* Na2Pb2InBr7 [Imm2, orthorhombic]: r2SCAN+rVV10 shifted to the HSE06 gap calculated absorption onset relative to the band gap 0.00 eV, direct-transition absorption onset at α = 10 × 10⁴ cm⁻¹ 3.24 eV, linear absorption coefficient (direct transitions, 589 nm) 0.00 per μm, ideal solar conversion efficiency of a 0.5 micron thick PV cell without phonon-assisted absorption 8.8 %
* TcOF3 [P2_12_12_1, orthorhombic]: r²SCAN ΔEf -2.13 eV per atom
* TaZn2Ga [P4/mmm, tetragonal]: r²SCAN total magnetic moment per atom 0.00 Bohr magnetons per atom
* NiPt4Zn5 [P4/mmm, tetragonal]: r²SCAN (remark: metallic, and in good metals electrons carry most of the heat) B/G ratio 2.71, P-wave velocity VP 4.49 km/s, transverse sound velocity 2.23 km/s, average sound speed v_avg 2.50 km/s, θD 312 K, amorphous limit of the lattice thermal conductivity 0.87 W m-1 K-1
* C6H18FeHgN4Sb2Se5 [P-1, triclinic]: HSE calculated bandgap energy 2.19 eV
* RuPt [Pm-3m]: HSE D(E) averaged from about 0.2 eV below to about 0.2 eV above EF 0.823 states/eV per atom, mean magnitude of the group velocity on the Fermi surface 6.689 10⁵ m/s
* RhGeTe3 [R-3, rhombohedral], Te-site As, in the growth limit that most favours this defect: r2SCAN+rVV10 with HSE06 band edges E_form at the VBM (q = 0) 1.09 eV, E_form at the VBM (q = -1) 1.19 eV
* SrCu2Zn [Pmmn]: r²SCAN ε′(633 nm) -10, Im(ε) at 633 nm 9.1
* delafossite copper gallium oxide, under 5 GPa: PBEsol+U ⟨ε∞⟩ 5.202, long-wavelength refractive index n∞ averaged over polarisation directions 2.281, birefringence (ne − no) -0.166
* Y2Zn2Tl [P4/mbm, tetragonal]: HSEsol (remark: doubtful) D(E) averaged from about 0.2 eV below to about 0.2 eV above EF 0.483 states/eV per atom
* NbV5 [P-3m1, trigonal], +2% [0001] uniaxial strain: WC D(E) averaged from about 0.2 eV below to about 0.2 eV above EF 1.720 states/eV per atom
* Li6MgPb2 [P-3m1, trigonal]: r²SCAN dNN(Li–Li) 2.74 Å, first-neighbor distance r(Li–Mg) 2.79 Å, first-neighbor distance r(Li–Pb) 2.86 Å
* Li4SrP2 [R-3m, rhombohedral]: SCAN0 calculated smallest direct gap 3.418 eV
* SrMgSi [Pnma, orthorhombic], Sr-site La: r2SCAN with HSE06 band edges (+/0) CTL above the VBM 0.35 eV, (+/0) CTL below the CBM 0.01 eV
* NiAsSe [P2_13, cubic]: r²SCAN highest lattice vibrational frequency 246 1/cm, first moment of the normalized phonon density of states 179 1/cm, Debye characteristic temperature from the first moment of the phonon spectrum 343 K, widest phononic band gap 0 1/cm, zero-point vibrational energy 33.3 meV per atom, mass-specific isochoric heat capacity at 298 K 0.329 J/(g K)
* SrYCoO4 [P1, triclinic]: r2SCAN+U average partial charge on strontium by Bader partitioning 1.58 e, average partial charge on yttrium by Bader partitioning 2.21 e, average partial charge on cobalt by Bader partitioning 1.49 e, average partial charge on oxygen by Bader partitioning -1.32 e
* ordered Mg1.5Zn4.5Cu [Immm, orthorhombic]: r²SCAN unscreened free-carrier plasma energy ħω_p 6.90 eV, minimum unscreened ħω_p over polarizations 6.13 eV, lowest plasmon frequency 12.34 eV, localised surface plasmon Q factor (−ε1/ε2) for 633 nm light 1.4, opaque-surface solar absorptance α_sol 19 %, luminous transmittance T_lum for a 10 nm thin film 20 %
* Rb2MgI4 [I4/mmm, tetragonal]: HSE06+BSE lowest direct exciton binding energy 0.611 eV, excitation energy of the lowest-lying bright excitonic state 3.197 eV, refractive index n at 589 nm with electron-hole interaction 2.090
* LaCu2Zn3 [P6/mmm, hexagonal]: r²SCAN shear modulus 43.8 GPa, elastic modulus 114 GPa, Poisson ratio (ν) 0.30, crystal density 7.61 g/cm3, hydrostatic bulk modulus 92.9 GPa, AU 0.07
* Y2FeAlO6 [P2_1/c, monoclinic]: r2SCAN+U paramagnetic Curie temperature θp -40 K
* RuCo2Ga [Fm-3m, cubic], constrained to the FeCo2Ga lattice: r²SCAN lowest ω_opt(Γ) (< 0 if imaginary) 218.8 1/cm
* CsErHgS3 [Cmcm, orthorhombic]: HSE (remark: 4f levels left out) calculated direct gap Eg^dir 3.06 eV, calculated E_gap with SO coupling 3.04 eV, calculated direct band gap with SOC 3.04 eV
* Ge2MoO6 [C2/c, monoclinic]: r2SCAN+U elastic constant C46 -6.7 GPa
* BaAgAsSe3 [C2/m]: r2SCAN+rVV10 slope of Eg versus pressure -94.2 meV/GPa, calculated V(dE_g/dV) 3.28 eV, calculated change in the smallest direct energy gap per unit volumetric strain 3.20 eV, hydrostatic bulk modulus 34.8 GPa
* Mn2AuSe4 [Fd-3m, cubic]: r²SCAN compression modulus 71 GPa
* ordered Ta0.8Nb0.2Mo [P4/mmm, tetragonal], +1.5% [100]/[001] shear strain: r²SCAN calculated bandgap energy 0.00 eV
* Na2Fe3(PO4)3 [C2/c]: r2SCAN+U elastic constant C46 2.3 GPa
* L10 NbIr, (110) biaxial strain, ε = -0.8%: r²SCAN cell volume per atom 15.8 Å^3/atom [experimental value: unstrained NbIr (P4/mmm): volume = 15.68 Å³/atom (diffraction)]
* LaPt2Zn4 [P42/mnm], (100) surface, 11.3 Å film: WC (remark: doubtful: it includes the strain energy of another functional's geometry) surface energy per unit area 1.97 J/m2
* ScHfAl [I4mm]: r²SCAN imaginary part of the interband dielectric function at 0.5 eV 39, imaginary part of the interband dielectric function at 0.75 eV 42, imaginary part of the interband dielectric function at 1 eV 37, imaginary part of the interband dielectric function at 1.25 eV 30, imaginary part of the interband dielectric function at 1.5 eV 26, imaginary part of the interband dielectric function at 2 eV 22
* orthorhombic lanthanum chromite (100)/perovskite calcium stannate (100): r2SCAN+rVV10 with HSE06 band edges valence band lineup (LaCrO3 measured from CaSnO3) 1.42 eV, conduction band lineup (LaCrO3 measured from CaSnO3) 1.62 eV
* Zn3SeTe2 [Cc]: r²SCAN Debye temperature from elastic constants 244.6 K